Calculated properties

According to r2SCAN, Ta2O5 (space group Pmmn) has a V/N of 14 A^3/atom. Measurements on Ta2O5 (Pmmm) find a volume of 12.73 Å³/atom (diffraction).
At the HSE06 level, Fr3HF2 (space group P-3m1) shows a V/N of 31 A^3/atom.
According to r2SCAN, Ga8Cu3Ca3 (space group No. 71) has a V/N of 18 A^3/atom.
At the PBEsol level, Ru4CuPb3O14 (space group No. 166) shows a V/N of 12 A^3/atom.
At the HSE06 level, BaMnSO (space group P21/m) (+2% biaxial strain in the (010) plane) shows a V/N of 21 A^3/atom.
According to r2SCAN+rVV10, ε-ZnO2H2 has a V/N of 10 A^3/atom. Experimentally, ZnO2H2 (P212121) has a volume of 10.65 Å³/atom (50 K, diffraction).
At the r2SCAN level, PdSi3 (space group No. 63) shows a V/N of 18 A^3/atom.
According to r2SCAN, Ir3FeCr2 (space group No. 65) has a V/N of 13 A^3/atom.